First-principles data

ZnCr₂O₄ [Fd-3m] by B3LYP -> calculated energy gap 4.7 eV
cubic NbN(100) grown on chalcopyrite MgGeAs₂(101) by r2SCAN+rVV10 (remark: this method failed a lab check: work of separation) -> work of separation (WoS) 1.20 J/m2
Ru(0001)–ZrO₂(−111) (baddeleyite type) interface by r2SCAN+rVV10 (remark: this method failed a lab check: a work of adhesion's change between two substrates) -> interfacial cleavage energy 1.57 J/m2, min(W_sep, 2γ_metal) 1.57 J/m2, wetting angle θ 121 °
Na₂NiCoF₈ [Cmmm] by r2SCAN+U -> net spin moment 0.0 μB per atom
WPt3 [Pmmn], (001) surface, 9.7 Å film by DFT-PBEsol -> surface energy γ 2.2 J/m2
Co₂Rh [Fd-3m] by r2SCAN+DMFT at 600 K with a fixed double counting, paramagnetic -> energy gap from paramagnetic DMFT 0.0 eV, max. local √⟨m_z²⟩ (DMFT) 1.60 Bohr magnetons, largest dynamically screened local magnetic moment along a single axis in the paramagnetic phase (DMFT) 0.78 Bohr magnetons
Ba₂WF₈ [C2/m] by r2SCAN+U shifted to the HSE06 gap -> calculated absorption onset relative to the band gap 3.42 eV, lowest photon energy with direct absorption coefficient α_dir ≥ 10 μm⁻¹ 6.67 eV, 589 nm absorption coefficient due to k-conserving transitions 0.00 per μm, photovoltaic efficiency limit of a 0.5 μm film from direct optical transitions 0.3 %
Li₄MoO₅ [P-1] by r2SCAN+U -> net spin moment 0.0 μB per atom
Ru2Al3 [I4/mmm] by DFT-r2SCAN -> E_f -0.8 eV atom⁻¹
BaSbAs [P3m1], Ni substituting for As, 1 in 9 by optB88-vdW -> N(E) within ~0.4 eV of EF 0.437 states/eV per atom
NbPtGa [P6₃/mmc] by DFT-r2SCAN -> absorption cross section per particle volume (C_abs/V) for a small sphere immersed in water, 400 to 700 nm 13 μm²/μm³, absorption cross section per particle volume (C_abs/V) for a small sphere immersed in water, 700 to 1350 nm 4.1 μm²/μm³
Ti₂Cd [I4/mmm] by DFT-r2SCAN -> average Cd Bader charge -0.73 e
Na₂GeO₂(OH)₂·5H₂O [P2₁] by DFT-HSE06 -> calculated energy gap 6.1 eV
K₃NpMo₂O₁₀ [P-1] by DFT-r2SCAN -> effective hole mass parallel to a 41 m0
Li₂Ni₃(P₂O₇)₂ [P2₁/c] by r2SCAN+U -> E_f -2.3 eV atom⁻¹
2H-SiC [P63mc] by DFT-PBEsol -> volume 10 Å³/atom; vs experiment: volume 10.34 Å³/atom (diffraction)
CaY₂MgAu₄ [R-3m] by DFT-r2SCAN -> volume 22 Å³/atom
SrTa₂Nb₂O₆ [P4/mmm] by DFT-r2SCAN -> plasma energy 3.30 eV, r.m.s. Fermi speed 5.53 ×10⁵ m/s, electrical resistivity times electron MFP 25.7 ×10⁻¹⁶ Ω m², ħω_p,min 3.06 eV, maximum Drude plasma frequency 3.42 eV, resistivity scaling figure of merit ρλ for the best axis 25.4 ×10⁻¹⁶ Ω m²
MnCoP₂ [Pmn2₁] by DFT-r2SCAN -> calculated energy gap 0.0 eV
La3Ir7Ge2 [R-3m] by DFT-r2SCAN -> B0 186 GPa
Al4SnSiTe2 [I-4] by DFT-r2SCAN -> volume 28 Å³/atom
AgAlTe2 [I-42d], temperature: 300 by Boltzmann equation in PET-MAD, on a structure that the potential relaxed and DFT didn't -> direction-averaged lattice thermal conductivity at room temperature from the phonon BTE with a machine-learning interatomic potential 2.39 W/m-K, highest principal lattice thermal conductivity at room temperature from the Peierls–Boltzmann equation with a machine-learned force field 2.44 W/m-K, lattice thermal conductivity along the least conductive direction at room temperature (BTE, machine-learned potential) 2.29 W/m-K, κph anisotropy ratio (max/min, 300 K, MLFF + BTE) 1.07, κL,avg (300 K, isotopically pure, BTE, MLIP) 2.41 W/m-K, MLIP-predicted mean relative line width of the phonon modes at room temperature from the Peierls-Boltzmann equation 1.79 %
PbZrO3 [Pnma] by r2SCAN shifted to the HSE06 gap + spin-orbit coupling -> real part of the refractive index for E ∥ a at 589 nm 2.51, refractive index along the b axis at 589 nm 2.53, nc(589 nm) 2.54; vs experiment: PbZrO3 (Pbam): refractive index 2.16 (at 589 nm, least principal value)
Sr₂H₃I [P-3m1] by DFT-r2SCAN -> rigidity modulus 22 GPa, Young's modulus E 55 GPa